According to PET-OMat-S (machine-learned potential), cubic dicalcium stannide in Fm-3m, cubic (remark: without LO-TO splitting) has a highest zone-center phonon frequency of 167 cm-1.
At the DFT (r2SCAN) level, CoCu₄Ge₂S₇ in C2, monoclinic (remark: without LO-TO splitting) shows a highest zone-center phonon frequency of 392 cm-1.
According to hybrid DFT (HSE06), K₆H₄IBr in C2/m, monoclinic (remark: without LO-TO splitting) has a highest zone-center phonon frequency of 693 cm-1.
According to HSEsol, SnY₂S in R-3m, rhombohedral (at the lattice parameters of Y₂GeS) (remark: without LO-TO splitting) has a highest zone-center phonon frequency of 289 cm-1.
According to DFT (LDA), AgIr₂In₃ in P4/mmm, tetragonal (remark: without LO-TO splitting) has a highest zone-center phonon frequency of 196 cm-1.
At the DFT (PBEsol) level, Nb2Ru6B in Fm-3m (remark: without LO-TO splitting) shows a highest zone-center phonon frequency of 684 cm-1.
At the DFT (r2SCAN) level, Ba₂NbO₉P₂F in P2₁, monoclinic (remark: without LO-TO splitting) shows a highest zone-center phonon frequency of 1147 cm-1.
According to r2SCAN+U+rVV10, MoYO₃ in Pnma, orthorhombic (remark: without LO-TO splitting) has a highest zone-center phonon frequency of 681 cm-1.
According to DFT (PBEsol), Rh3NiGa2 in Cmmm (remark: without LO-TO splitting) has a highest zone-center phonon frequency of 248 cm-1.
At the r2SCAN+rVV10 level, LaAsTe in Pnma, orthorhombic (remark: without LO-TO splitting) shows a highest zone-center phonon frequency of 218 cm-1.
At the MACE-MPA-0 (machine-learned potential) level, Al₂Pd₂FeMnTi₂ in P-4m2, tetragonal (remark: without LO-TO splitting) shows a highest zone-center phonon frequency of 288 cm-1.
At the DFT (r2SCAN) level, BaAl2Si2O8 in C2/c (remark: without LO-TO splitting) shows a highest zone-center phonon frequency of 1103 cm-1.
At the PET-OMat-S (machine-learned potential) level, Al₄InN₄Sb in R3m, rhombohedral (remark: without LO-TO splitting) shows a highest zone-center phonon frequency of 810 cm-1.
At the DFT (PBEsol) level, PdCaAs₂ in Cmcm, orthorhombic (remark: without LO-TO splitting) shows a highest zone-center phonon frequency of 238 cm-1.
At the DFT (r2SCAN) level, K2ThCu2S4 in C2/m (at 6 GPa) (remark: without LO-TO splitting) shows a highest zone-center phonon frequency of 338 cm-1.
According to DFT (PBEsol), HgCd₄Se₂Te₃ in Imm2, orthorhombic (remark: without LO-TO splitting) has a highest zone-center phonon frequency of 174 cm-1.
According to DFT (PBEsol), τ-MnAl in P4/mmm (+0.5% uniaxial strain along [100]) (remark: without LO-TO splitting) has a highest zone-center phonon frequency of 343 cm-1.
At the r2SCAN+rVV10 level, CoK₆S₄ in P6₃mc, hexagonal (remark: without LO-TO splitting) shows a highest zone-center phonon frequency of 270 cm-1.
At the PET-OMat-S (machine-learned potential) level, Ti₂GeC MAX phase (remark: without LO-TO splitting) shows a highest zone-center phonon frequency of 630 cm-1.
At the r2SCAN+U level, Cr₄CoMgO₈ in F-43m, cubic (remark: without LO-TO splitting) shows a highest zone-center phonon frequency of 685 cm-1.
According to DFT (r2SCAN), CdNaKO₂ in C2/c, monoclinic (remark: without LO-TO splitting) has a highest zone-center phonon frequency of 477 cm-1.
At the DFT (r2SCAN) level, Ba2H3Br in P-3m1 (remark: without LO-TO splitting) shows a highest zone-center phonon frequency of 901 cm-1.
According to DFT (r2SCAN), AlPtLaO₆ in P312, trigonal (remark: without LO-TO splitting) has a highest zone-center phonon frequency of 703 cm-1.
At the DFT (r2SCAN) level, Ga₂MgTe₄ in P-42m, tetragonal (remark: without LO-TO splitting) shows a highest zone-center phonon frequency of 268 cm-1.
At the DFT (PBEsol) level, ZrTiVN3 in Imm2 (remark: without LO-TO splitting) shows a highest zone-center phonon frequency of 594 cm-1.
At the SCAN level, 1T-VSe2 in P-3m1 (remark: without LO-TO splitting) shows a highest zone-center phonon frequency of 314 cm-1.
At the MACE-MPA-0 (machine-learned potential) level, Au₂PbSiSe₄ in I222, orthorhombic (remark: without LO-TO splitting) shows a highest zone-center phonon frequency of 356 cm-1.
According to DFT (r2SCAN), TcFr₂F₆ in P-3m1, trigonal (remark: without LO-TO splitting) has a highest zone-center phonon frequency of 585 cm-1.
According to PET-OMat-S (machine-learned potential), Be₂SrP₂ in I4/mmm, tetragonal (remark: without LO-TO splitting) has a highest zone-center phonon frequency of 558 cm-1.
At the r2SCAN+D3(BJ) level, orthorhombic silicon(IV) selenide in Ibam, orthorhombic (at p = 1 GPa) (remark: without LO-TO splitting) shows a highest zone-center phonon frequency of 510 cm-1. Experimentally, SiSe2 (bulk chain structure of edge-sharing tetrahedra, Ibam) at ambient pressure has a highest zone-centre phonon of 515 cm⁻¹ (Raman).
At the DFT (r2SCAN) level, VCrMgS₄ in Imma, orthorhombic (remark: without LO-TO splitting) shows a highest zone-center phonon frequency of 386 cm-1.
At the DFT (r2SCAN) level, antiperovskite InSc₃N (remark: without LO-TO splitting) shows a highest zone-center phonon frequency of 476 cm-1.